Task: estimate the r²SCAN result for Ba5Sr (space group Cmmm).
Answer: partial DOS of Ba 5d states at EF per eV and Ba atom 0.68 and partial DOS of Sr 4d states at EF per eV and Sr atom 0.45

Task: estimate the r2SCAN+rVV10 result for FrPt2Te3 (space group R-3m).
Answer: electric field gradient Vzz at Fr -11.4 ×10²¹ V/m², asymmetry parameter of the electric field gradient at Fr 0.00, electric field gradient Vzz at Te -15.7 ×10²¹ V/m² and asymmetry parameter of the electric field gradient at Te 0.36

Task: estimate the r2SCAN+U result for orthorhombic SnVO4 (space group Cmmm).
Answer: convex hull distance ΔE_hull 27 meV/atom, density 5.91 g/cm^3 and formation energy with SOC -2.185 eV atom⁻¹

As measured, GeO2 (P42/mnm) has a volume of 9.26 Å³/atom (diffraction).
Task: estimate the r²SCAN result for GeO2 (space group Pna21).
Answer: mean atomic volume 15.4 A^3/atom

Q: What does r2SCAN with HSE06 band edges give for Cd on Ag's site in Ag2SO3 (space group P21/c) (site 4e at 0.37 0.11 0.56)?
A: The zero-phonon line energy E_ZPL for capture of a hole by the defect with charge 0 is 2.31 eV, the lattice relaxation energy for hole capture by the 0 charge state is 0.75 eV, the average phonon energy for hole capture in charge state 0 is 31 meV, the lower bound to the Huang-Rhys S factor for hole capture at a centre in charge state 0 is 24.4, the ΔEb (classical, nonradiative hole capture, q = 0) is 0.81 eV and the emission peak energy for radiative hole capture in charge state 0 is 1.56 eV.

Task: estimate the r²SCAN result for Sr5In9 (space group R-3m).
Answer: partial DOS of Sr 4d states at EF per eV and Sr atom 0.38, partial DOS of In 5s states at EF per eV and In atom 0.045 and partial DOS of In 5p states at EF per eV and In atom 0.31

Q: What does r²SCAN give for tetragonal MgPt7Sb2P2 (space group I4/mmm)?
A: The L* (CIELAB colour) is 83, the a* value is -3, the b* is 1 and the chroma C* is 3.

When unstrained ZnO (P63mc) is measured, the band gap is 3.4 eV (0 K).
Task: estimate the HSE06 result for zincite (ZnO) (biaxially strained by -3% in the (10-10) plane, cell otherwise fixed).
Answer: computed energy band gap 2.62 eV

Task: estimate the r²SCAN result for tetragonal YRhIrGe2 (space group P4/nmm).
Answer: number of 4d electrons per yttrium atom in filled states 2.0, yttrium 4d band centre (filled states only, Fermi level at zero) -2.71 eV, number of 4d electrons per rhodium atom in filled states 8.4, rhodium 4d band centre (filled states only, Fermi level at zero) -2.97 eV, number of 5d electrons per iridium atom in filled states 8.1 and iridium 5d band centre (filled states only, Fermi level at zero) -3.17 eV

Task: estimate the HSE06 + SOC result for electrons in monoclinic C9H9Br2CuN2 (space group C2/m) (remark: The electrons are so heavy that they may hop rather than move in bands, which the calculation assumes).
Answer: (PF/τ)_max (300 K) 4.9 ×10¹⁰ W/(m K² s), (PF/τ)_max (600 K) 7.1 ×10¹⁰ W/(m K² s) and (PF/τ)_max (900 K) 8.1 ×10¹⁰ W/(m K² s)

Task: estimate the r²SCAN result for orthorhombic SrHfO3 (space group Pnma).
Answer: mean atomic volume 13.7 A^3/atom

Q: What does r²SCAN give for tetragonal LaPt2SnSb (space group P4/nmm)?
A: The electric field gradient Vzz at Sb is 2.36 ×10²¹ V/m², the asymmetry parameter of the electric field gradient at Sb is 0.00, the Sb quadrupolar coupling magnitude is 30.9 MHz and the highest NQR transition frequency for Sb is 9.28 MHz.

Task: estimate the PBE0 result for a Si dopant on an Al site paired with a Zn dopant on an Al site in α-Al2O3 (space group R-3c) (remark: some electrons of Si_Al–Zn_Al(-4) may be the host's own; Si_Al–Zn_Al(-4) may not be converged).
Answer: metastable trap level Et − Ev (-3/-4) 8.42 eV

Q: What does r²SCAN give for tetragonal Sm5Tl3 (space group I4/mcm)?
A: The mean atomic volume is 29.9 A^3/atom.

Task: estimate the r2SCAN+rVV10 with HSE06 band edges result for the As self-interstitial in cubic Al4SbAs3 (space group P-43m) (growth conditions most conducive to defect formation).
Answer: energy of defect formation with the Fermi level at the gap centre 3.59 eV

When Zn3WN4 (Pmn21) is measured, the band gap is 4.0 eV (powder, diffuse reflectance).
Task: estimate the N12-SX result for wurtzite-derived Zn3WN4.
Answer: computed largest energy gap near the Fermi level 3.987 eV and computed energy gap between occupied and unoccupied states 3.987 eV